PBEsol+DMFT gives Sc3Pd2Cu in P4/mmm a largest long-lived d-shell local moment in the paramagnetic state of 0.023 Bohr magnetons, a max. d-shell μ_inst of 0.738 Bohr magnetons and a mass enhancement factor of 1.004.

rVV10 gives WOCl4 in I4 a lattice parameter a of 8.393 angstrom and a lattice constant c of 3.933 angstrom. As measured, it has a = 8.48, c = 3.99 Å.

r2SCAN+rVV10 predicts that Ta2PtTe6 in C2/m has a volume-normalized absorption cross section of a small nanosphere in water (400–700 nm) of 13 μm²/μm³ and a volume-normalized absorption cross section of a small nanosphere in water (700–1350 nm) of 8.0 μm²/μm³.

r2SCAN predicts that LaTiNbO6 in C2 (remark: signs depend on the cell's orientation) has an e34 of 0.10 C/m² and an e36 of 0.15 C/m².

PBEsol gives TiSi2O6 in C2 (remark: doubtful: two programs disagree under PBEsol) an average linear thermal expansion coefficient at 300 K of 13.04 ppm/°C.

r2SCAN predicts that hexagonal FeGe in P6/mmm has a calculated bandgap energy of 0.00 eV. As measured, it has a band gap of 0 eV (hexagonal kagome (CoSn type), metallic, no gap).

G0W0 with spin-orbit coupling predicts that CdBeSe2 in Pna21 has a calculated bandgap energy of 3.19 eV.

r2SCAN+U+rVV10 gives AgCo2F12 in P-1 a silver site moment of -0.32 Bohr magnetons and a cobalt site moment of 3.14 Bohr magnetons.

HSE06 with spin–orbit coupling predicts that electrons in GeSe2 in Fdd2 has a (PF/τ)_max (300 K) of 8.5 ×10¹⁰ W/(m K² s), a (PF/τ)_max (600 K) of 15 ×10¹⁰ W/(m K² s) and a (PF/τ)_max (900 K) of 22 ×10¹⁰ W/(m K² s).

r2SCAN shifted to the HSE06 gap predicts that Cs3AgSi4 in Pmmn has a refractive index extrapolated to infinite wavelength of 2.70, an electronic contribution to the dielectric constant of 7.30, a RI at 589 nm of 3.22, a Δn(λ → ∞) of 0.437, a Δn at 589 nm of 0.739 and a direct absorption edge (α = 1 μm⁻¹) of 1.82 eV.

r2SCAN+U gives MgInVO4 in P4_122 a max. phonon frequency of 703 cm^-1, an arithmetic mean of the phonon frequencies of 372 cm^-1, a Debye temperature ΘD based on the mean phonon frequency ⟨ω⟩ of 713 K, a largest frequency gap in the phonon band structure of 24 cm^-1, an E_ZPE of 69.1 meV atom⁻¹ and a heat capacity per unit mass at constant volume and 298 K of 0.519 kJ/(kg K).

r2SCAN gives YPd6O8 in Fm-3m a L* of 62, a CIELAB a* of 3, a CIELAB b* (+ yellow, − blue) of 1 and a C* of 3.

r2SCAN gives Pb6HgSe7 in I4/mmm a lowest optical phonon frequency at Γ (imaginary shown as negative) of -43.73 cm^-1.

PBEsol+SOC gives NbVSe4 in Pm (at the lattice parameters of NbMoSe4) a net magnetic moment μ of 0.25 μ_B/atom.

r2SCAN predicts that Y6Ni2Bi in Immm has a bare Drude plasma energy of 1.47 eV, a lowest unscreened intraband plasma energy over electric-field directions of 1.41 eV, a lowest bulk plasmon energy of 12.86 eV, an opaque-surface solar absorptance α_sol of 46 %, a luminous transmittance T_lum for a 10 nm thin film of 30 % and a width of the hyperbolic frequency range of 0.00 eV.

r2SCAN predicts that KNaAmNbO5 in P4/nmm has a maximum integrated spin magnetization within an atomic sphere of 5.54 Bohr magnetons.